First-principles data

rhombohedral AlBNAs (R3m, No. 160) / PET-OMAD-S (machine-learned potential) / softest optical mode frequency at q = 0 (negative if unstable) 150.2 1/cm / orientation-averaged linear thermal expansion coefficient αL(300 K) 3.656 10⁻⁶/K / basal-plane linear expansion coefficient α⊥ at room temperature 5.482 10⁻⁶/K / CTE ∥ c at room temperature 0.004 10⁻⁶/K / Gruneisen gamma at room temperature 0.709 / CP(T = 300 K) 68.08 J/(mol K)
Cr3Si-type trimolybdenum silicide (Mo3Si) / DFT-PBEsol / softest optical mode frequency at q = 0 (negative if unstable) 146.2 1/cm / orientation-averaged linear thermal expansion coefficient αL(300 K) 5.739 10⁻⁶/K / Gruneisen gamma at room temperature 1.770 / CP(T = 300 K) 91.56 J/(mol K) / entropy S at T = 298.15 K 100.84 J/(mol K) [experimental value: linear thermal expansion coefficient 7.11 10⁻⁶/K (cubic), heat capacity 93.1 J/(mol K) (single crystal, 298 K), standard entropy 106.3 J/(mol K) (single crystal, 298 K)]
TiWN2 (P-6m2) / PET-OMAD-S (machine-learned potential) / softest optical mode frequency at q = 0 (negative if unstable) 213.7 1/cm / orientation-averaged linear thermal expansion coefficient αL(300 K) 5.050 10⁻⁶/K / basal-plane linear expansion coefficient α⊥ at room temperature 5.174 10⁻⁶/K / CTE ∥ c at room temperature 4.803 10⁻⁶/K / Gruneisen gamma at room temperature 1.480 / CP(T = 300 K) 73.28 J/(mol K)
rhombohedral ordered Hg0.5Zn0.5Se (R3m, No. 160) / PET-OMAD-S (machine-learned potential) / softest optical mode frequency at q = 0 (negative if unstable) 31.33 1/cm / orientation-averaged linear thermal expansion coefficient αL(300 K) 4.261 10⁻⁶/K / Gruneisen gamma at room temperature 0.446 / CP(T = 300 K) 48.14 J/(mol K) / entropy S at T = 298.15 K 86.76 J/(mol K)
2H-copper aluminum dioxide (CuAlO2) (P63/mmc, No. 194) / DFT-PBEsol / softest optical mode frequency at q = 0 (negative if unstable) 74.10 1/cm / orientation-averaged linear thermal expansion coefficient αL(300 K) 6.422 10⁻⁶/K / basal-plane linear expansion coefficient α⊥ at room temperature 9.044 10⁻⁶/K / CTE ∥ c at room temperature 1.176 10⁻⁶/K / Gruneisen gamma at room temperature 1.141 / CP(T = 300 K) 71.32 J/(mol K) [experimental value: CuAlO2 (delafossite, R-3m): linear thermal expansion coefficient 4.1 10⁻⁶/K (along c), linear thermal expansion coefficient 11 10⁻⁶/K (along a), linear thermal expansion coefficient 4.1 10⁻⁶/K (along c, 298 to 1273 K)]
cubic CaAuSb (F-43m, No. 216) / DFT-PBEsol / softest optical mode frequency at q = 0 (negative if unstable) 105.2 1/cm / orientation-averaged linear thermal expansion coefficient αL(300 K) 15.82 10⁻⁶/K / Gruneisen gamma at room temperature 1.958 / CP(T = 300 K) 74.34 J/(mol K) / entropy S at T = 298.15 K 124.95 J/(mol K)
naquite (iron monosilicide) (FeSi), at 16 GPa / DFT-PBEsol / softest optical mode frequency at q = 0 (negative if unstable) 227.3 1/cm / orientation-averaged linear thermal expansion coefficient αL(300 K) 5.242 10⁻⁶/K / Gruneisen gamma at room temperature 1.511 / CP(T = 300 K) 39.94 J/(mol K) / entropy S at T = 298.15 K 33.16 J/(mol K) [experimental value: FeSi (P213) at ambient pressure: linear thermal expansion coefficient 13 10⁻⁶/K (298 K), heat capacity 47.8 J/(mol K) (298.16 K), standard entropy 11 cal/(mol K) (298 K)]
cubic LiAg2Ge (Fm-3m, No. 225) / DFT-PBEsol / softest optical mode frequency at q = 0 (negative if unstable) 96.27 1/cm / orientation-averaged linear thermal expansion coefficient αL(300 K) 23.43 10⁻⁶/K / Gruneisen gamma at room temperature 2.266 / CP(T = 300 K) 98.76 J/(mol K) / entropy S at T = 298.15 K 157.08 J/(mol K)
alpha-ditantalum carbide (Ta2C), at 3 GPa / PET-OMAD-S (machine-learned potential) / softest optical mode frequency at q = 0 (negative if unstable) 119.6 1/cm / orientation-averaged linear thermal expansion coefficient αL(300 K) 5.234 10⁻⁶/K / basal-plane linear expansion coefficient α⊥ at room temperature 5.651 10⁻⁶/K / CTE ∥ c at room temperature 4.399 10⁻⁶/K / Gruneisen gamma at room temperature 1.587 / CP(T = 300 K) 59.31 J/(mol K) [experimental value: Ta2C (P-3m1) at ambient pressure: linear thermal expansion coefficient 7.8 10⁻⁶/K, heat capacity 60.95 J/(mol K) (298.15 K)]
hcp lutecium (Lu), at 0.5 GPa / PET-OMAD-S (machine-learned potential) / softest optical mode frequency at q = 0 (negative if unstable) 66.16 1/cm / orientation-averaged linear thermal expansion coefficient αL(300 K) 9.533 10⁻⁶/K / basal-plane linear expansion coefficient α⊥ at room temperature 7.940 10⁻⁶/K / CTE ∥ c at room temperature 12.72 10⁻⁶/K / Gruneisen gamma at room temperature 0.925 / CP(T = 300 K) 24.78 J/(mol K) [experimental value: Lu (A3 (hP2), P63/mmc) at ambient pressure: linear thermal expansion coefficient 4.8 10⁻⁶/K (single crystal, in the basal plane, 297 K), linear thermal expansion coefficient 20 10⁻⁶/K (single crystal, along c, 297 K); Lu (P63/mmc) at ambient pressure: linear thermal expansion coefficient 10 10⁻⁶/K (293 K), heat capacity 26.9 J/(mol K) (298.15 K, evaluated compilation); Lu (hcp, P63/mmc) at ambient pressure: Grüneisen parameter 1.15]
tetragonal WRuN (P4/nmm, No. 129) / DFT-PBEsol / softest optical mode frequency at q = 0 (negative if unstable) 83.27 1/cm / orientation-averaged linear thermal expansion coefficient αL(300 K) 6.451 10⁻⁶/K / Gruneisen gamma at room temperature 2.261 / CP(T = 300 K) 63.57 J/(mol K) / entropy S at T = 298.15 K 75.12 J/(mol K)
pyrite FeS2 (Pa-3), at 15 GPa / DFT-PBEsol / softest optical mode frequency at q = 0 (negative if unstable) 238.2 1/cm / orientation-averaged linear thermal expansion coefficient αL(300 K) 4.854 10⁻⁶/K / Gruneisen gamma at room temperature 1.358 / CP(T = 300 K) 57.69 J/(mol K) / entropy S at T = 298.15 K 43.92 J/(mol K) [experimental value: FeS2 (Pa-3) at ambient pressure: linear thermal expansion coefficient 9.25 10⁻⁶/K (283 to 338 K, precision X-ray powder diffraction), Grüneisen parameter 1.47 (derived from expansion, compressibility and heat capacity), heat capacity 62.17 J/(mol K) (298 K); FeS2 (pyrite, Pa-3) at ambient pressure: standard entropy 52.9 J/(mol K) (298 K)]
TaSi2C3 (I-4m2) / DFT-PBEsol / softest optical mode frequency at q = 0 (negative if unstable) 145.4 1/cm / CP(T = 300 K) 99.06 J/(mol K) / entropy S at T = 298.15 K 94.92 J/(mol K)
tetragonal HfSiSe (hafnium silicon selenide) (P4/nmm, No. 129) / PET-OMAD-S (machine-learned potential) / softest optical mode frequency at q = 0 (negative if unstable) 91.24 1/cm / orientation-averaged linear thermal expansion coefficient αL(300 K) 9.578 10⁻⁶/K / Gruneisen gamma at room temperature 1.506 / CP(T = 300 K) 69.57 J/(mol K) / entropy S at T = 298.15 K 89.22 J/(mol K)
TiPdGe (F-43m) / PET-OMAD-S (machine-learned potential) / softest optical mode frequency at q = 0 (negative if unstable) 208.9 1/cm / orientation-averaged linear thermal expansion coefficient αL(300 K) 8.943 10⁻⁶/K / Gruneisen gamma at room temperature 1.673 / CP(T = 300 K) 70.41 J/(mol K) / entropy S at T = 298.15 K 90.99 J/(mol K)
Zn2SSe (P3m1) / DFT-PBEsol / softest optical mode frequency at q = 0 (negative if unstable) 61.04 1/cm / orientation-averaged linear thermal expansion coefficient αL(300 K) 6.938 10⁻⁶/K / basal-plane linear expansion coefficient α⊥ at room temperature 7.437 10⁻⁶/K / CTE ∥ c at room temperature 5.940 10⁻⁶/K / Gruneisen gamma at room temperature 0.798 / CP(T = 300 K) 92.96 J/(mol K)
FeSi-type TcSi / PET-OMAD-S (machine-learned potential) / softest optical mode frequency at q = 0 (negative if unstable) 127.1 1/cm / orientation-averaged linear thermal expansion coefficient αL(300 K) 6.966 10⁻⁶/K / Gruneisen gamma at room temperature 1.744 / CP(T = 300 K) 44.10 J/(mol K) / entropy S at T = 298.15 K 47.94 J/(mol K)
YTlTe2 (R-3m) / PET-OMAD-S (machine-learned potential) / softest optical mode frequency at q = 0 (negative if unstable) 45.06 1/cm / orientation-averaged linear thermal expansion coefficient αL(300 K) 19.08 10⁻⁶/K / basal-plane linear expansion coefficient α⊥ at room temperature 25.96 10⁻⁶/K / CTE ∥ c at room temperature 5.327 10⁻⁶/K / Gruneisen gamma at room temperature 1.624 / CP(T = 300 K) 100.72 J/(mol K)
trigonal ordered Mg0.5Zn0.5O (P3m1, No. 156) / DFT-PBEsol / softest optical mode frequency at q = 0 (negative if unstable) 131.1 1/cm / orientation-averaged linear thermal expansion coefficient αL(300 K) 4.192 10⁻⁶/K / Gruneisen gamma at room temperature 0.616 / CP(T = 300 K) 38.50 J/(mol K) / entropy S at T = 298.15 K 37.92 J/(mol K)
cubic NbFeAs (F-43m, No. 216) / DFT-PBEsol / softest optical mode frequency at q = 0 (negative if unstable) 233.9 1/cm / relative permittivity εr (electronic contribution, averaged over directions) 22.87 / orientation-averaged linear thermal expansion coefficient αL(300 K) 6.381 10⁻⁶/K / Gruneisen gamma at room temperature 1.603 / CP(T = 300 K) 67.86 J/(mol K) / entropy S at T = 298.15 K 75.30 J/(mol K)
tetragonal TiVC2 (P4/mmm, No. 123) / DFT-PBEsol / softest optical mode frequency at q = 0 (negative if unstable) 289.9 1/cm / orientation-averaged linear thermal expansion coefficient αL(300 K) 6.502 10⁻⁶/K / basal-plane linear expansion coefficient α⊥ at room temperature 6.845 10⁻⁶/K / CTE ∥ c at room temperature 5.815 10⁻⁶/K / Gruneisen gamma at room temperature 1.850 / CP(T = 300 K) 70.32 J/(mol K)
CaF2 (Fm-3m), at 4 GPa / DFT-PBE / softest optical mode frequency at q = 0 (negative if unstable) 263.9 1/cm / orientation-averaged linear thermal expansion coefficient αL(300 K) 15.66 10⁻⁶/K / Gruneisen gamma at room temperature 1.675 / CP(T = 300 K) 66.72 J/(mol K) / entropy S at T = 298.15 K 67.50 J/(mol K) [experimental value: CaF2 (Fm-3m) at ambient pressure: linear thermal expansion coefficient 19.5 10⁻⁶/K (293 K), Grüneisen parameter 1.83 (298 K); CaF2 (fluorite, Fm-3m) at ambient pressure: heat capacity 66.3 J/(mol K) (273 K), standard entropy 68.87 J/(mol K) (298 K)]
defect chalcopyrite cadmium aluminum selenide (CdAl2Se4) (I-4, No. 82) / DFT-PBEsol / softest optical mode frequency at q = 0 (negative if unstable) 64.78 1/cm / orientation-averaged linear thermal expansion coefficient αL(300 K) 8.216 10⁻⁶/K / Gruneisen gamma at room temperature 0.599 / CP(T = 300 K) 161.21 J/(mol K) / entropy S at T = 298.15 K 243.53 J/(mol K)
tetragonal ZrTaC2 (P4/mmm, No. 123) / DFT-PBEsol / softest optical mode frequency at q = 0 (negative if unstable) 196.0 1/cm / orientation-averaged linear thermal expansion coefficient αL(300 K) 5.612 10⁻⁶/K / basal-plane linear expansion coefficient α⊥ at room temperature 5.794 10⁻⁶/K / CTE ∥ c at room temperature 5.249 10⁻⁶/K / Gruneisen gamma at room temperature 1.845 / CP(T = 300 K) 75.32 J/(mol K)